Calculated properties

| Formula | Space group | System | Method | Result | experimental value |
|---|---|---|---|---|---|
| NbS₂ | #166 | - | r²SCAN+rVV10 | B0 47 GPa | NbS2 (3-layer polytype, R3m): bulk modulus 57 GPa (powder X-ray diffraction in a diamond anvil cell to 14 GPa) |
| SrNi₄Zn₈ | #139 | - | r2SCAN | Sr 4d contribution to N(EF) in states per eV per Sr atom 0.73; Ni 3d contribution to N(EF) in states per eV per Ni atom 0.55; Zn 3d contribution to N(EF) in states per eV per Zn atom 0.011 | - |
| La2Bi2TeSe | P4mm | - | r²SCAN+rVV10 | Re(ε) at 633 nm 5.5; imaginary permittivity ε″ at 633 nm 4.3 | - |
| Ca2LaNbO6 | C2/m | on the lattice of Sr2LaNbO6 | evGW@r²SCAN | calculated smallest direct gap 5.431 eV | - |
| orthorhombic Gd₂TiO₅ | - | - | r2SCAN | single-axis rms displacement u_rms (Gd, 0 K) 0.033 Å; single-axis rms displacement u_rms (Ti, 0 K) 0.039 Å; single-axis rms displacement u_rms (O, 0 K) 0.057 Å | - |
| AgCu2Zn3 | P4/mmm | neutral Ag-on-Zn antisite (14-fold site), 24-atom cell | r2SCAN | average outward displacement of the defect's nearest neighbors 0.048 Å; maximum atomic displacement in the host lattice 0.090 Å | - |
| Rh3Zn2Ga | Cmmm | - | r2SCAN | bare Drude plasma energy 6.32 eV; lowest bare plasma energy over all polarisations 6.24 eV; lowest plasmon frequency 19.14 eV; αs (opaque sample) 40 %; fraction of daylight transmitted by a 10-nm-thick film 28 %; width of the photon-energy range with hyperbolic dispersion 0.00 eV | - |
| BaCaSnSb₂ | #36 | 300 K | r²SCAN+rVV10 | wavenumber below which vibrational modes carry 50% of the heat current 25 1/cm; wavenumber below which vibrational modes carry 90% of the heat current 73 1/cm | - |
| ZnP₂S₆ | #15 | Dy_Zn, defect formation energy minimized over growth conditions | r²SCAN with HSE06 band edges | charge-state +1 formation energy (EF at the VB maximum) 0.26 eV; charge-state 0 formation energy (EF at the VB maximum) 1.85 eV; charge-state -1 formation energy (EF at the VB maximum) 3.63 eV | - |
| Zn3SbI3 | Pm | - | HSE06 | calculated energy band gap 1.90 eV | - |
| TaSe₂ | #187 | - | r2SCAN | D(E) averaged from about 0.4 eV below to about 0.4 eV above EF 0.634 states/eV per atom | - |
| MgHg₄Se₅ | #119 | - | HSE06 + spin-orbit coupling | thermoelectric power of the undoped crystal parallel to the a axis at 300 K -450 μV K⁻¹; thermoelectric power of the undoped crystal parallel to the a axis at 600 K -221 μV K⁻¹; thermoelectric power of the undoped crystal parallel to the a axis at 900 K -152 μV K⁻¹; c-axis Seebeck coefficient αc (undoped, T = 300 K) -481 μV K⁻¹; c-axis Seebeck coefficient αc (undoped, T = 600 K) -270 μV K⁻¹; c-axis Seebeck coefficient αc (undoped, T = 900 K) -207 μV K⁻¹ | - |
| CuAg₂In | #139 | - | optB88-vdW | D(E) averaged from about 0.2 eV below to about 0.2 eV above EF 0.311 states/eV per atom; ⟨vF⟩ 11.51 10⁵ m/s | - |
| Y₂AuSi | #38 | - | r2SCAN | reflectance at a wavelength of 450 nm 47 %; reflectance at a wavelength of 550 nm 48 %; reflectance at a wavelength of 633 nm 51 %; reflectance at a wavelength of 650 nm 50 % | - |
| CoHPO3·H2O | Pca21 | - | r²SCAN+U+rVV10 | largest spin magnetic moment in an atom-centered sphere 2.63 Bohr magnetons; avg. spin splitting (VBM − 1 eV to VBM) 0.011 eV; average spin splitting in the lowest 1 eV of unoccupied states 0.00 eV; E(best non-AM order) − E(best AM order) 0.0 meV per magnetic atom | - |
| alpha-NbO₂ | #88 | - | B3LYP | formation energy per atom -2.85 eV/atom | formation enthalpy -796.2 kJ/mol (298 K) |